HfBeSi in P63/mmc, #194, element: Hf / PBEsol, harmonic, at constant volume / PBEsol harmonic phonon heat capacity C_V at 298 K: 57.9 J/(mol K)
α-tin telluride (SnTe) / PET-OMAD-S (machine-learned potential) / mean linear expansion coefficient α at 300 K: 14.63 ×10⁻⁶ K⁻¹ / linear thermal expansivity normal to the c-axis at 300 K: 13.87 ×10⁻⁶ K⁻¹ / linear thermal expansion coefficient parallel to the c axis at 300 K: 16.15 ×10⁻⁶ K⁻¹ / Gruneisen gamma at 300 K: 1.445 / heat capacity at constant pressure (300 K): 50.14 J/(mol K) / 298.15 K entropy: 99.92 J/(mol K); vs experiment: SnTe (Fm-3m): linear thermal expansion coefficient 21.3 10⁻⁶/K (298 K), heat capacity 12.422 cal/(mol K) (298 K), standard entropy 98.7 J/(mol K) (298 K); SnTe (cubic, Fm-3m): linear thermal expansion coefficient 21 10⁻⁶/K (270 K)
Ca4Pd7Ge6 in Im-3m, #229, element: Pd / PBEsol, harmonic / edge ratio ν_high/ν_low of the lowest-frequency vibrational band gap calculated with PBEsol (1 if no gap opens): 1 / E_ZPE from PBEsol phonons: 28.3 meV/atom / vibrational entropy at 298 K (PBEsol): 600 J/(mol K) / average Pd vibrational frequency (PBEsol): 126 cm-1 / palladium mean force constant ⟨F⟩ calculated with PBEsol: 115 N/m / one-dimensional root mean square displacement of palladium atoms at 0 K (PBEsol): 0.0385 Å
Rb8Gd2O7 in P21/c / a learned potential, harmonic, at constant volume, on a structure that the potential relaxed and DFT didn't / harmonic phonon heat capacity at 298 K calculated with a machine-learned potential: 389 J/(mol K)
ScPtGa in Pnma, #62 / PET-MAD, by thermodynamic integration / melting point predicted by a universal machine-learning interatomic potential: 1640 K / ΔH_fus (uMLIP): 78.0 kJ/mol / relative volume change upon melting from a universal machine-learning interatomic potential: 6.6 %
cesium lead bromide (CsPbBr3) in Pnma, #62 / a learned potential, harmonic, at constant volume, on a structure that the potential relaxed and DFT didn't / harmonic phonon heat capacity at 298 K calculated with a machine-learned potential: 123.0 J/(mol K)
rock-salt magnesium oxide (MgO), pressurized to 3 GPa / PBE / mean linear expansion coefficient α at 300 K: 10.34 ×10⁻⁶ K⁻¹ / Gruneisen gamma at 300 K: 1.563 / heat capacity at constant pressure (300 K): 37.62 J/(mol K) / 298.15 K entropy: 27.42 J/(mol K); vs experiment: MgO (Fm-3m) at ambient pressure: linear thermal expansion coefficient 10.5 10⁻⁶/K (300 K, handbook value), standard entropy 6.4 cal/(mol K) (298 K, low-temperature heat capacity); MgO (periclase, Fm-3m) at ambient pressure: heat capacity 37.15 J/(mol K) (298 K); MgO (rock salt, Fm-3m) at ambient pressure: Grüneisen parameter 1.5
W3BTe3 in P63/m, #176, element: Te / a learned potential, harmonic, on a structure that the potential relaxed and DFT didn't / first phononic band gap edge ratio from a machine-learned interatomic potential (upper/lower, 1 when there is no gap): 1.97 / ZPE (MLIP): 34.4 meV/atom / harmonic lattice entropy at 298 K from ML force field phonons: 240.1 J/(mol K) / Te phonon band center (MLIP): 146 cm-1 / rms displacement of Te along one axis at 298 K from a machine-learned potential: 0.071 Å
LaAuSn in P63mc, temperature: 300 / PET-OMat, anharmonic (SCPH), at 300 K, on a structure that the potential relaxed and DFT didn't / volume at 300 K from SCPH with a machine-learned potential: 28.23 A^3/atom / vibrational entropy at 300 K from SCPH with a machine-learning potential: 142.2 J/(mol K)
MoAlSi in P3212, #153 / r²SCAN, quasi-harmonic to first order, at constant pressure, with the electrons' part, if any / C_p(300 K) from r2SCAN: 66.0 J/(mol K)
naquite (iron monosilicide) (FeSi), pressurized to 8 GPa / PBEsol / lowest ω_opt(Γ) (< 0 if imaginary): 220.2 cm-1 / mean linear expansion coefficient α at 300 K: 5.959 ×10⁻⁶ K⁻¹ / Gruneisen gamma at 300 K: 1.539 / heat capacity at constant pressure (300 K): 40.68 J/(mol K) / 298.15 K entropy: 34.82 J/(mol K); vs experiment: FeSi (P213) at ambient pressure: linear thermal expansion coefficient 12.7 10⁻⁶/K (293 to 1343 K), heat capacity 11.4 cal/(mol K) (298 K); FeSi (ε, P213) at ambient pressure: standard entropy 11 cal/(mol K) (298 K)
NiAl in R-3m / PBEsol / mean linear expansion coefficient α at 300 K: 11.81 ×10⁻⁶ K⁻¹ / Gruneisen gamma at 300 K: 1.927 / heat capacity at constant pressure (300 K): 45.90 J/(mol K) / 298.15 K entropy: 51.80 J/(mol K); vs experiment: NiAl (B2 (CsCl type), Pm-3m): linear thermal expansion coefficient 15.1 10⁻⁶/K; NiAl (CsCl type, Pm-3m): standard entropy 12.93 cal/(mol K) (298 K); NiAl (Pm-3m): heat capacity 45.9 J/(mol K) (300 K)
K2Mo3As3 in P-6m2, #187 / a learned potential, quasi-harmonic to first order, at constant pressure, on a structure that the potential relaxed and DFT didn't / MLIP-predicted specific heat at constant pressure at 300 K: 192.8 J/(mol K)
K2MgSiS4 in I-42m / PET-MAD, harmonic, on a structure that the potential relaxed and DFT didn't / first phononic band gap edge ratio from a machine-learned interatomic potential (upper/lower, 1 when there is no gap): 1.13 / ZPE (MLIP): 41.4 meV/atom / harmonic lattice entropy at 298 K from ML force field phonons: 239.2 J/(mol K)
Na3Li4Cu10 in P4/mmm, #123, element: Na / a learned potential, harmonic, at constant volume, on a structure that the potential relaxed and DFT didn't / harmonic phonon heat capacity at 298 K calculated with a machine-learned potential: 394 J/(mol K)
Cd4Te3S in P-43m / PBEsol / mean linear expansion coefficient α at 300 K: 5.011 ×10⁻⁶ K⁻¹ / Gruneisen gamma at 300 K: 0.543 / heat capacity at constant pressure (300 K): 193.28 J/(mol K) / 298.15 K entropy: 359.20 J/(mol K)
tetragonal thallium indium ditelluride (TlInTe2) in I4/mcm, #140, element: Tl / PBEsol, harmonic / edge ratio ν_high/ν_low of the lowest-frequency vibrational band gap calculated with PBEsol (1 if no gap opens): 1.18 / E_ZPE from PBEsol phonons: 14.9 meV/atom / vibrational entropy at 298 K (PBEsol): 215.2 J/(mol K) / average Tl vibrational frequency (PBEsol): 37 cm-1 / thallium mean force constant ⟨F⟩ calculated with PBEsol: 19 N/m / one-dimensional root mean square displacement of thallium atoms at 0 K (PBEsol): 0.0505 Å
Mg8PbGe3 in Pm-3m, #221 / PET-OMAD-S (machine-learned potential) / mean linear expansion coefficient α at 300 K: 18.11 ×10⁻⁶ K⁻¹ / Gruneisen gamma at 300 K: 1.459 / heat capacity at constant pressure (300 K): 287.2 J/(mol K) / 298.15 K entropy: 390.5 J/(mol K)
tetragonal PdO in P42/mmc, at 15 GPa / PBEsol / lowest ω_opt(Γ) (< 0 if imaginary): 163.1 cm-1 / Gruneisen gamma at 300 K: 0.812 / heat capacity at constant pressure (300 K): 36.64 J/(mol K) / 298.15 K entropy: 37.92 J/(mol K); vs experiment: PdO (P42/mmc) at ambient pressure: heat capacity 31.4 J/(mol K) (298 K), standard entropy 9.3 cal/(mol K) (298 K)
LiReO4 in Cmcm, element: Li / a learned potential, harmonic, on a structure that the potential relaxed and DFT didn't / first phononic band gap edge ratio from a machine-learned interatomic potential (upper/lower, 1 when there is no gap): 1.06 / ZPE (MLIP): 72.7 meV/atom / harmonic lattice entropy at 298 K from ML force field phonons: 133.2 J/(mol K) / Li phonon band center (MLIP): 284 cm-1 / rms displacement of Li along one axis at 298 K from a machine-learned potential: 0.145 Å
Zr2RuSi2 in P4/mbm, #127 / PBEsol, quasi-harmonic to first order, at constant pressure, with the electrons' part, if any / C_p at 300 K (PBEsol): 112.5 J/(mol K)
SrTl in Pm-3m, #221 / PBEsol / mean linear expansion coefficient α at 300 K: 20.93 ×10⁻⁶ K⁻¹ / Gruneisen gamma at 300 K: 1.467 / heat capacity at constant pressure (300 K): 51.56 J/(mol K) / 298.15 K entropy: 109.78 J/(mol K)
U2MoB6 in Pbam / PBEsol, quasi-harmonic to first order, at constant pressure, with the electrons' part, if any / C_p at 300 K (PBEsol): 155.7 J/(mol K)
FeB-type thorium monosilicide (ThSi) / PBEsol, quasi-harmonic to first order, at constant pressure / C_p at 300 K (PBEsol): 48.2 J/(mol K)
LaZn in Pm-3m, #221 / PBEsol / mean linear expansion coefficient α at 300 K: 11.43 ×10⁻⁶ K⁻¹ / Gruneisen gamma at 300 K: 1.096 / heat capacity at constant pressure (300 K): 50.96 J/(mol K) / 298.15 K entropy: 95.94 J/(mol K)
strontium disulfide (SrS2) in I4/mcm, #140 / r²SCAN, quasi-harmonic to first order, at constant pressure / C_p(300 K) from r2SCAN: 70.2 J/(mol K)
Li10Ca2O7 in P-3m1, #164 / PBEsol, harmonic / edge ratio ν_high/ν_low of the lowest-frequency vibrational band gap calculated with PBEsol (1 if no gap opens): 1 / E_ZPE from PBEsol phonons: 73.4 meV/atom / vibrational entropy at 298 K (PBEsol): 272 J/(mol K) / PBEsol harmonic phonon heat capacity C_V at 298 K: 350 J/(mol K)
ScAl2N3 in P3m1, #156 / PET-OMAD-S (machine-learned potential) / 298.15 K entropy: 76.32 J/(mol K)
CaCd2P2 in P-3m1, #164 / PBEsol / 298.15 K entropy: 172.40 J/(mol K)
γ-sodium molybdate (Na2MoO4), element: Na / PBEsol, harmonic / edge ratio ν_high/ν_low of the lowest-frequency vibrational band gap calculated with PBEsol (1 if no gap opens): 1.1 / E_ZPE from PBEsol phonons: 59.0 meV/atom / vibrational entropy at 298 K (PBEsol): 191.1 J/(mol K) / average Na vibrational frequency (PBEsol): 156 cm-1 / sodium mean force constant ⟨F⟩ calculated with PBEsol: 40 N/m; vs experiment: Na2MoO4 (Fd-3m): standard entropy 38.1 cal/(mol K) (298 K)
Cs2Sr2BiAs in P4mm, #99 / r²SCAN+rVV10, harmonic, at constant volume / harmonic heat capacity C_V at 298 K (r2SCAN): 147.6 J/(mol K)
SrP2N4 in Ama2, #40 / PBEsol, harmonic / E_ZPE from PBEsol phonons: 98.8 meV/atom / vibrational entropy at 298 K (PBEsol): 102.2 J/(mol K)